Calculated properties

W2Nb [P-3m1] by rVV10 (remark: doubtful: it includes the strain energy of another functional's geometry) => formation energy 0.0 eV/atom
Os8Ru2B13H [R3m] by DFT (r2SCAN) => density 13.62 g/cm³, cohesive energy 6.92 eV/atom, states at Fermi level 0.21 per eV per atom
MgO [Fm-3m] by hybrid DFT (HSE06) => computed band gap 6.5 eV; vs measured: band gap 8.0 eV (probably optical gap)
SnAuCu [I4/mmm] by WC => computed band gap 0.0 eV
Pt5FeSi [P4/mmm] by DFT (r2SCAN) => volume 15 Å³/atom
TiAlLiO4 [Imma] by hybrid DFT (HSE06) => computed band gap 4.3 eV
LiZnSb [P63mc] by DFT-PBE => density 5.16 g/cm³, cohesive energy 2.18 eV/atom; vs measured: LiZnSb (GaGeLi type, P63mc): density 5.222 g/cm³
OsC2 [Pmmn] by DFT-PBEsol => density of states within about 0.4 eV of the Fermi level 0.294 states/eV per atom, Drude plasma energy (mean over directions) 5.165 eV, resistivity times mean free path, ρλ (mean over directions) 12.63 10⁻¹⁶ Ω m²
PaRbCl6 [R-3] by r2SCAN+rVV10 => density 3.73 g/cm³, energy above competing phases -94 meV/atom, cohesive energy 4.23 eV/atom
MoTi [I4/mmm] by BEEF-vdW => density 7.38 g/cm³, states at Fermi level 1.53 per eV per atom
Sc3V2F15 [Pm] by r2SCAN+U => density 2.68 g/cm³
YNa3Cl6 [R-3] by r2SCAN+rVV10 => density 2.38 g/cm³, energy above competing phases 9 meV/atom, cohesive energy 3.92 eV/atom
Ge-doped (10^19.6 cm⁻³) GaSb alloyed with 33% AlSb and grown at 700 °C with an anion share of 0 by VASP (PBEsol with hybrid band edges) => log10 of the holes per cm³ 19.58, log10 of the solubility per cm³ 20.31, supersaturation -0.235 eV
TiPdBa2O5 [Pmm2] by DFT (r2SCAN) => net magnetic moment 0.0 μB/atom
SnP3 [R-3m] by PBE+rVV10L => formation energy -0.1 eV/atom
BeSiO3 [Cc] by DFT (r2SCAN) => shear modulus 75.4 GPa, Young's modulus 180 GPa
ThFr2Br6 [Fm-3m] by r2SCAN+rVV10 => volume 39 Å³/atom
KZnCO3F [P-6] by hybrid DFT (HSE06) => computed band gap 6.3 eV
V6Ta2Zr [P-3m1] by DFT-PBE => bulk modulus 171 GPa
Al2GaAs3, (010)-oriented film, about 12 Å thick ({110} on the underlying cubic axes), with Sb for the outermost As by PW91 => electron affinity 4.0 eV
zinc-blende CdSe [F-43m] by DFT-PBEsol => volume 28 Å³/atom; vs measured: CdSe (P63mc): volume 28.05 Å³/atom (diffraction)
rock-salt GaTe [Fm-3m] by PBEsol+SOC => volume 25 Å³/atom; vs measured: GaTe (C2/m): volume 29.94 Å³/atom (diffraction)
Hg3Pt2Cs [P6/mmm] by r2SCAN+rVV10 => formation energy -0.2 eV/atom
NiAs-type CoSe by r2SCAN+rVV10 => net magnetic moment 0.7 μB/atom